First-principles data

rhombohedral Pd2NiIn4 in R-3m by DFT (r2SCAN) -> average DOS within approximately ±0.2 eV of the Fermi level 0.471 states/eV per atom
monoclinic Tl2AcPuS4 in P2/m by r²SCAN+rVV10 -> plutonium 6d occupation number per atom 2.0, plutonium 5f occupation number per atom 5.3, VBM-referenced center of mass of the occupied Pu 5f partial DOS -0.69 eV, sulfur 3p occupation number per atom 4.6, VBM-referenced center of mass of the occupied S 3p partial DOS -2.69 eV
trigonal SrLa2Co in P-3m1 by DFT (r2SCAN) -> closest La–Co contact distance 2.78 Å, Sr–Sr nearest-neighbor distance 4.13 Å
monoclinic Ni2V4O9 in Cc, gap: HSE06, wavelength: 589, thickness: 50 by r²SCAN+U with independent particles and HSE06's gap, where absorption reaches 1 per μm -> optical absorption edge taken at α = 1 μm⁻¹ 1.63 eV
monoclinic cesium trivanadate in P2_1/m by r²SCAN+rVV10 -> calculated band gap Eg 2.31 eV
hexagonal Nb8Sn3C6 in P-6m2 by r²SCAN+rVV10 -> shear elastic modulus 95 GPa, E-modulus 245 GPa
orthorhombic Sr2ZnInO5 in Cmc2_1 by DFT (r2SCAN) -> bulk modulus B0 117 GPa
orthorhombic Mg3AlSn2 in Cmmm by DFT (r2SCAN) -> real part of the dielectric function at 633 nm -13, dielectric loss factor ε″ at 633 nm wavelength 25
orthorhombic RbScF4 in Cmcm by DFT (r2SCAN) -> electron effective mass 4.30 m0
orthorhombic NbFe4B2 in Cmmm by DFT (r2SCAN) -> ρ 7.59 g/cm3
monoclinic Cu5Au5Al2 in C2/m by DFT (r2SCAN) -> mean atomic volume 14.5 Å3/atom
hexagonal CaVB4 in P6/mmm, constrained to the CaNbB4 lattice by optB88-vdW -> average DOS within approximately ±0.2 eV of the Fermi level 0.439 states/eV per atom
orthorhombic KP5 in Pmc2_1 by r²SCAN+rVV10 -> electron density-of-states effective mass 1.0 m0, CB effective density of states at room temperature 2.6e+19 per cm³, ΔE to next CB 0.55 eV, hole effective mass mp* 2.4 m0, density-of-states mass md* for holes 3.0 m0, effective DOS Nv (T = 300 K) 1.3e+20 per cm³
rhombohedral FeTeBr in R3m by hybrid DFT (HSE06) (remark: not the ground state) -> net magnetization 0.33 μ_B/atom
ScIr2Ga in Fm-3m, +1% biaxial strain in the (110) plane by SevenNet-l3i5 (machine-learned potential) -> lowest zone-center optical phonon frequency (negative if imaginary) 102.8 cm^-1
rhombohedral Ta3Sb(PO4)6 in R3 by DFT (r2SCAN) -> stiffness coefficient c15 2.8 GPa
orthorhombic MgBeTe2 in Pmn2_1, electrons as charge carriers by r²SCAN + spin-orbit coupling -> peak thermoelectric power factor per relaxation time at room temperature 6.0 ×10¹⁰ W/(m K² s), peak thermoelectric power factor per relaxation time at 600 K 21 ×10¹⁰ W/(m K² s), peak thermoelectric power factor per relaxation time at 900 K 40 ×10¹⁰ W/(m K² s)
monoclinic KBSe3 in Cc by r²SCAN+rVV10 -> ΔEf -0.64 eV atom⁻¹
rhombohedral ZrSn5N8 in R-3m by PET-OMat-S (machine-learned potential) -> mean atomic volume 13.7 Å3/atom
monoclinic La2NiCoO6 in P2_1/c by hybrid DFT (HSE06) -> calculated band gap Eg 1.23 eV
hexagonal Zr3NiIr2Al3 in P-62m by DFT (r2SCAN) -> zirconium 4d occupation number per atom 3.0, occupied Zr 4d band centre relative to EF -2.76 eV, nickel 3d occupation number per atom 8.9, occupied Ni 3d band centre relative to EF -2.30 eV, iridium 5d occupation number per atom 8.0, occupied Ir 5d band centre relative to EF -3.28 eV
monoclinic Na2Ga2SeS2 in C2/m by hybrid DFT (HSE06) -> calculated band gap Eg 2.62 eV
B1 barium sulfide by r²SCAN and r²SCAN+rVV10 -> total (electronic + ionic) dielectric constant 12.6 [experiment: static permittivity = 11.3]
monoclinic Mn3FeNi6 in Pm by DFT (r2SCAN) -> ρ 8.16 g/cm3, signed distance to the hull of all other phases (positive above) 51 meV per atom, crystal binding energy relative to isolated atoms 4.40 eV atom⁻¹, DOS(EF) 0.39 per eV per atom
C17H14N4S in P21 by r²SCAN+rVV10 -> Vzz(S) 20.8 ×10²¹ V/m², electric field gradient asymmetry η at the sulfur nucleus 0.77, absolute value of the nuclear quadrupole coupling constant of sulfur 34.9 MHz, highest ν_NQR(S) 19.1 MHz
orthorhombic Sr11Zn4In9 in Cmmm by DFT (r2SCAN) -> DOS at EF 0.48 per eV per atom
Cr4VTe8 in P-3m1, Cd substituting for Cr (8-fold site), 1 in 8 by PBEsol+DMFT -> largest paramagnetic-state d-shell local moment at long times 3.194 μB, largest unscreened (instantaneous) d-shell local moment 3.438 μB
tetragonal arsenic in P4_2/mnm by rev-vdW-DF2 (remark: doubtful) -> mean atomic volume 20.8 Å3/atom [experiment: As (R-3m): volume = 21.53 Å³/atom (diffraction)]
orthorhombic MnFe in Pmmn by r²SCAN-L -> mean atomic volume 10.3 Å3/atom
tetragonal perovskite barium titanate (110) surface, a half-occupied layer of O termination above BaTiO by DFT (r2SCAN) -> change in distance of the outermost O atoms from the slab midplane on relaxation -0.25 Å
tetragonal Ti3Fe2 in P4/mmm by DFT (r2SCAN) -> closest Ti–Fe contact distance 2.55 Å, Ti–Ti nearest-neighbor distance 2.84 Å
krauskopfite (BaSi2O4(OH)2·2H2O), (100) surface, H termination above a half-occupied layer of O2H2 and OH by DFT (r2SCAN) -> occupied surface-state level above the bulk VBM 0.18 eV, E_CBM − ESS (lowest unoccupied surface state) 0.14 eV, scalar surface stress ½ Tr f (positive if tensile) 0.4 N/m